DFT results

r²SCAN predicts that LiRbCl2 (Cmcm) has a lowest optical phonon at the zone centre (negative if imaginary) of 26.47 cm⁻¹, a mean electronic relative permittivity of 2.384 and a long-wavelength refractive index (mean over directions) of 1.544.

GGA-PBEsol predicts that AlN (P4_2/mnm) (-1% biaxial strain in the (110) plane) has a lowest optical phonon at the zone centre (negative if imaginary) of 138.4 cm⁻¹, a mean lattice thermal conductivity at 300 K of 223.3 W/(m K), a lattice thermal conductivity across the c axis at 300 K of 193.4 W/(m K), a lattice thermal conductivity along the c axis at 300 K of 283.0 W/(m K) and a mean lattice thermal conductivity at 300 K with a single isotope of each element of 223.5 W/(m K). In experiments on unstrained AlN (P63mc), the thermal conductivity is 260 W/(m K) (ceramic, >99.8% purity), the thermal conductivity is 180 W/(m K) (ceramic, sintered) and the thermal conductivity is 285 W/(m K) (295 K).

GGA-PBEsol gives Au2MgSiS2Se2 (C2) a lowest optical phonon at the zone centre (negative if imaginary) of 41.15 cm⁻¹, a mean electronic relative permittivity of 7.887 and a long-wavelength refractive index (mean over directions) of 2.808.

GGA-PBEsol gives BaSb2As2O11 (R-3m) a lowest optical phonon at the zone centre (negative if imaginary) of -194.9 cm⁻¹.

AM05 predicts that VAg3Te4 (P-43m) (+2% biaxial strain in the (110) plane) has a lowest optical phonon at the zone centre (negative if imaginary) of 38.12 cm⁻¹.

r²SCAN predicts that Sb2GaP3 (R3) (on the lattice of In2GaP3) has a lowest optical phonon at the zone centre (negative if imaginary) of -64.29 cm⁻¹.

PET-OMat-S (machine-learned potential) gives Au9CuAg2 (C2/m) a lowest optical phonon at the zone centre (negative if imaginary) of 42.56 cm⁻¹.

GGA-PBEsol gives Pd3MoSi2 (P4/mmm) a lowest optical phonon at the zone centre (negative if imaginary) of 55.17 cm⁻¹.